1. rock-salt ZrN (Fm-3m), +1.5% uniaxial strain along [110]: vdW-DF2 cell volume per atom 13.0 Å^3/atom; vs measured: unstrained ZrN (Fm-3m): volume 11.99 Å³/atom (diffraction)
2. BaV₂H₆ (barium vanadium hydride) (Fd-3m, #227): r2SCAN meta-GGA cell volume per atom 10.7 Å^3/atom
3. CaCuBi (P63mc): r²SCAN+rVV10 cell volume per atom 24.0 Å^3/atom
4. Na-Sn compound NaSn₂ (P6/mmm, #191): r2SCAN meta-GGA cell volume per atom 26.1 Å^3/atom; vs measured: NaSn2 (C2/m): volume 28.91 Å³/atom (150 K, diffraction)
5. dmitryivanovite (CaAl₂O₄): HSE06 hybrid DFT cell volume per atom 12.6 Å^3/atom; vs measured: volume 12.73 Å³/atom (diffraction)
6. CdHgMgTe₃ (cadmium mercury magnesium telluride) (Imm2, #44): MACE-MPA-0 (machine-learned potential) cell volume per atom 36.3 Å^3/atom
7. MgNi₂O₂(BO₃) (P2/m, #10): r2SCAN meta-GGA cell volume per atom 9.1 Å^3/atom
8. RbNa₂PO₄ (I-42m, #121): r²SCAN+rVV10 cell volume per atom 14.3 Å^3/atom
9. La-Co-Al compound LaCoAl₂ (Cmmm, #65), +1% (001) biaxial strain: GGA-PBE cell volume per atom 20.5 Å^3/atom
10. Rb₄Cl₃F (Pm-3m, #221): GGA-PBE cell volume per atom 34.9 Å^3/atom
11. Al-Sn compound Al₃Sn (P6₃/mmc, #194): PET-OMAD-S (machine-learned potential) cell volume per atom 18.9 Å^3/atom
12. B3 ZnO, -3% strain applied along the [111] axis: revPBE cell volume per atom 12.5 Å^3/atom; vs measured: unstrained ZnO (P63mc): volume 11.90 Å³/atom (293 K, diffraction)
13. CsCl-type LaZn (Pm-3m, #221): CHGNet 0.3.0 (machine-learned potential) cell volume per atom 26.5 Å^3/atom; vs measured: volume 26.37 Å³/atom (diffraction)
14. CsAgCrTe₂ (cesium silver chromium telluride) (Cccm, #66): r²SCAN+rVV10 cell volume per atom 31.4 Å^3/atom
15. Ba₂TeO₄ (Fmm2, #42): r2SCAN meta-GGA cell volume per atom 18.6 Å^3/atom
16. Y-Mg-Ru compound YMg₂Ru₂ (I4/mmm, #139): GGA-PBEsol cell volume per atom 17.3 Å^3/atom
17. Ta-Nb-Bi compound TaNb₂Bi₃ (Cmme, #67): GGA-PBE cell volume per atom 25.5 Å^3/atom
18. K₂AgP (potassium silver phosphide) (Cmcm, #63): WC cell volume per atom 27.6 Å^3/atom; vs measured: volume 28.14 Å³/atom (diffraction)
19. InAlMoO6 (P321): r²SCAN+U cell volume per atom 10.8 Å^3/atom
20. RbOH·H₂O (P2₁, #4): HSE06+D3 cell volume per atom 11.2 Å^3/atom
21. AgCu₃S₅ (silver copper sulfide) (R3m, #160): r²SCAN+rVV10 cell volume per atom 17.9 Å^3/atom
22. MnV2O6 (P42/mnm): r²SCAN+U cell volume per atom 9.7 Å^3/atom; vs measured: MnV2O6 (C2/m): volume 11.39 Å³/atom (diffraction)
23. BiGaO₃ (bismuth gallium oxide) (Cmcm, #63): HSE06 hybrid DFT cell volume per atom 13.6 Å^3/atom
24. Li2CdSiTe4 (I-42m): HSE06 hybrid DFT cell volume per atom 30.4 Å^3/atom
25. Zr5Sn2Te2S10 (Cm): r²SCAN+rVV10 cell volume per atom 25.6 Å^3/atom
26. KCo₄O₈ (potassium cobalt oxide) (P-1, #2): r2SCAN meta-GGA cell volume per atom 10.9 Å^3/atom
27. rock-salt CaS (Fm-3m): PBE+D3 cell volume per atom 22.8 Å^3/atom; vs measured: volume 23.03 Å³/atom (diffraction)
28. cubic SrF2 (Fm-3m), -3.6% biaxial strain in the (001) plane: PET-OMat-S (machine-learned potential) cell volume per atom 16.0 Å^3/atom; vs measured: unstrained SrF2 (Fm-3m): volume 15.54 Å³/atom (diffraction)
29. IrInGa2 (P42/mnm): r2SCAN meta-GGA cell volume per atom 18.8 Å^3/atom
30. FeRu₃Si₄ (iron ruthenium silicide) (P4/mmm, #123): r2SCAN meta-GGA cell volume per atom 11.9 Å^3/atom
31. Li₃As (lithium arsenide) (Fm-3m, #225): DFT-LDA cell volume per atom 13.3 Å^3/atom; vs measured: Li3As (P63/mmc): volume 16.27 Å³/atom (diffraction)
32. CsTlO₂ (cesium thallium oxide) (Pbca, #61): r2SCAN meta-GGA cell volume per atom 22.3 Å^3/atom